First-principles data

1. Hf$_3$V$_3$Ga$_2$B (space group P$\bar{6}$2m, hexagonal): r2SCAN bulk modulus 155 GPa
2. CdSnSeTe (space group P3m1, trigonal), with the lattice vectors of CdZnSeTe: LDA theoretical band gap 0.00 eV
3. Zr8TiO (space group C2/m): r2SCAN density 6.34 g/cm³, energy above competing phases 57 meV/atom, cohesive energy 5.87 eV/atom, states at Fermi level 0.80 per eV per atom
4. Li$_2$ZnGe$_3$ (space group P6$_3$mc, hexagonal): PBE theoretical band gap 0.00 eV
5. delafossite LaCuO2 (space group R-3m), at 16 GPa: PBE+U volume 16.4 Å³/atom [lab value: LaCuO2 (R-3m) at ambient pressure: volume = 18.10 Å³/atom (diffraction)]
6. wurtzite indium nitride, -1.5% biaxial strain parallel to (0001): PBEsol bulk modulus 148 GPa [lab value: unstrained InN (wurtzite, P63mc): bulk modulus = 140 GPa (300 K, adiabatic, derived from measured elastic constants)]
7. Y2SbO2 (space group P-3m1): r2SCAN+rVV10 volume 18.8 Å³/atom
8. CaCu$_2$ (space group I4/mmm, tetragonal): PBE density of states within about 0.2 eV of the Fermi level 0.419 states/eV per atom, mean Fermi velocity 5.878 10⁵ m/s
9. TlBiTi$_2$O$_6$ (space group R3m, rhombohedral): r2SCAN volume 13.0 Å³/atom
10. magnesium hafnate (space group R3c, rhombohedral): an optimally tuned hybrid with spin-orbit coupling theoretical band gap 7.90 eV
11. AlB2-type molybdenum diboride, at a pressure of 16 GPa: PBEsol resistivity times mean free path, ρλ (in the basal plane) 5.364 10⁻¹⁶ Ω m², resistivity times mean free path, ρλ (along c) 4.310 10⁻¹⁶ Ω m²
12. MgTe$_2$O$_5$ (space group Pbcn, orthorhombic): r2SCAN density 5.11 g/cm³, energy above competing phases 10 meV/atom, cohesive energy 4.16 eV/atom
13. GaAlN2 (space group R3m), at 4.5 GPa: PBEsol+SOC electron effective mass 0.23 m_e
14. α-germanium telluride, biaxially strained by +1.5% in the (0001) plane, cell otherwise fixed: PBE0@PBE theoretical smallest direct gap 1.606 eV
15. Li$_2$Co$_2$(PO$_4$)(P$_2$O$_7$) (space group P1, triclinic): r2SCAN+U density 3.01 g/cm³
16. Li$_5$V$_3$O$_8$ (space group P2$_1$2$_1$2$_1$, orthorhombic): r2SCAN+U density 3.80 g/cm³, energy above competing phases 35 meV/atom
17. GeSi$_2$ (space group P$\bar{3}$m1, trigonal), under uniaxial strain of +1.2% in the [1$\bar{1}$00] direction: Tersoff (force field) lowest optical phonon at the zone centre (negative if imaginary) 111.3 cm⁻¹
18. CdI2-type platinum dioxide, nanosheet, 5-layer: SevenNet-l3i5+D3(BJ) (machine-learned potential) cleavage energy 0.71 J/m2
19. CuNbO$_3$ (space group R3c, rhombohedral): r2SCAN volume 11.1 Å³/atom [lab value: CuNbO3 (C2/m): volume = 13.54 Å³/atom (diffraction)]
20. Ca$_3$BN$_3$ (space group P4/mmm, tetragonal): r2SCAN theoretical least direct gap 0.90 eV
21. Sm$_4$O$_4$Se$_3$ (space group Amm2, orthorhombic): r2SCAN density 7.09 g/cm³, energy above competing phases -13 meV/atom [lab value: Sm4O4Se3 (phase not stated): density = 7.08 g/cm³ (directly measured density)]
22. Rb$_2$NiI$_4$ (space group P4/mmm, tetragonal): r2SCAN+rVV10 density 4.03 g/cm³, energy above competing phases 135 meV/atom, cohesive energy 2.76 eV/atom
23. RbSb$_2$O$_5$F (space group I4$_1$md, tetragonal): diffusion Monte Carlo on cohesion (with LDA's fixed nodes, against r2SCAN+rVV10) correction by diffusion Monte Carlo to the cohesive energy -0.04 eV per atom
24. nickel monophosphide (space group Pbca, orthorhombic), (010) slab, 10.3 Å thick layer: PET-OMat-S (machine-learned potential) surface energy 0.79 J/m2
25. ZrSiC$_2$ (space group R3m, rhombohedral), at a pressure of 10 GPa: PBEsol volume 12.4 Å³/atom
26. LuMgPdIn$_4$ (space group P4/mmm, tetragonal): PBEsol volume 21.9 Å³/atom
27. BaSrFe$_2$O$_5$ (space group Immm, orthorhombic): HSE06 theoretical least direct gap 2.26 eV
28. lithium iron nitride (space group P1, triclinic): r2SCAN formation energy -0.51 eV/atom
29. Zr2SnO5 (space group P21/c): r2SCAN density 5.93 g/cm³, energy above competing phases 19 meV/atom, cohesive energy 6.74 eV/atom
30. cubic boron arsenide, under uniaxial strain of +2.4% in the [111] direction: PBEsol lattice constant a 4.809 Å, density 5.123 g/cm³, mean distance to the nearest neighbour 2.074 Å, shortest distance from B to its first shell of neighbours 2.074 Å, longest distance from B to its first shell of neighbours 2.107 Å, mean transverse strain -0.237 % [lab value: unstrained BAs (F-43m): density = 5.22 g/cm³; unstrained BAs (cubic, F-43m): a = 4.777 Å (298 K)]
31. potassium hydrosulfide (space group P2$_1$/m, monoclinic): r2SCAN+rVV10 density 1.78 g/cm³, energy above competing phases -173 meV/atom, cohesive energy 3.03 eV/atom [lab value: KSH (B22, R-3m): density = 1.71 g/cm³]
32. RbCr$_3$O$_8$ (space group C2/m, monoclinic): r2SCAN density 3.28 g/cm³, energy above competing phases -28 meV/atom, cohesive energy 4.89 eV/atom